Calculated properties

formula; symmetry; system; theory; remark; result; lab value
Pd2ZrSn; Fm-3m; -; r²SCAN; -; "interband contribution to ε_2 at 0.5 eV 15; interband contribution to ε_2 at 0.75 eV 13; interband contribution to ε_2 at 1 eV 17; interband contribution to ε_2 at 1.25 eV 22; interband contribution to ε_2 at 1.5 eV 19; interband contribution to ε_2 at 2 eV 15"; -
CsKTi2O12I2; C2, no. 5; +2.4% biaxial strain in the (001) plane; GW (G0W0@PBE); -; calculated minimum direct band gap 4.303 eV; -
double perovskite Ba2MgWO6; -; -; HSE; -; length of lattice vector a 8.099 Å; a = 8.134 Å (295 K, X-ray diffraction)
CsCuCm2S4; Cmcm, no. 63; -; r2SCAN+rVV10; -; "electric field gradient V_zz at Cs -5.29 ×10²¹ V/m²; EFG asymmetry (Cs) 0.74; unsigned quadrupole coupling constant (QCC) of Cs 0.439 MHz; highest NQR transition frequency for Cs 0.089 MHz; electric field gradient V_zz at Cu -2.73 ×10²¹ V/m²; EFG asymmetry (Cu) 0.35"; -
Au2SiSe2S; Cmc2_1, no. 36; -; r²SCAN; -; ΔH_f -0.31 eV/atom; -
HoYO2Te; P2_1/m, no. 11; -; r2SCAN shifted to the HSE06 gap; -; "long-wavelength limit of the optical refractive index n_∞ 2.36; electronic dielectric constant 5.58; optical constant n at 589 nm 2.49; long-wavelength birefringence 0.131; 589 nm birefringence 0.177; V_d 14"; -
SrCaAu2Bi2; P3m1, no. 156; 1 + 1 superlattice; SevenNet-0 (machine-learned potential); -; cell volume per atom 28.4 Å3/atom; -
CoTe5; Cmmm, no. 65; -; GGA-PBEsol; -; "mass per unit volume 7.057 g/cm^3; average nearest-neighbor distance 2.759 Å; length of lattice vector a 3.878 Å; cell parameter along the b axis 14.40 Å; c lattice constant 5.874 Å; average distance from the Co site to its 6 nearest neighbors 2.662 Å"; -
hexagonal MoS2(0001)/hexagonal CaAgP(10-10) interface; -; -; r2SCAN+rVV10; -; "ideal work of separation (W_sep) 0.689 J/m2; d_min (film–substrate) 2.51 Å"; -
amorphous Hf-La-O-N (cation ratio Hf:La = 64:36, N/(N+O) = 0.13); -; -; r2SCAN with HSE06's shift; a learned potential made the glass; "calculated E_g (Tauc) 4.051 eV; index of refraction (n) for 633 nm light 2.158"; -
YScPdAg; Amm2, no. 38; -; r2SCAN+SOC; -; ΔH_f -0.57 eV/atom; -
AgCuIn2Sn2S8; Imm2, no. 44; -; HSE; -; calculated energy band gap 1.38 eV; -
Ca2RhPtP2; Pmc2_1, no. 26; -; r²SCAN; -; density of states at the Fermi level 0.67 per eV per atom; -
Cu2MgSnS4; I-42m, no. 121; Vac_Sn; r2SCAN with HSE06 band edges; -; "N_unpaired (q = +2) 0.00; N_unpaired (q = +1) 1; N_unpaired (q = -2) 2"; -
NaHg6F12; R-3; -; r²SCAN; -; "C_abs/V of a small sphere in water (400–700 nm) 0.96 μm²/μm³; C_abs/V of a small sphere in water (700–1350 nm) 22 μm²/μm³"; -
Cd4Zn4Se7Te; Pmm2, no. 25; +3% shear strain between [001] and [100]; N12-SX; -; calculated energy band gap 1.62 eV; -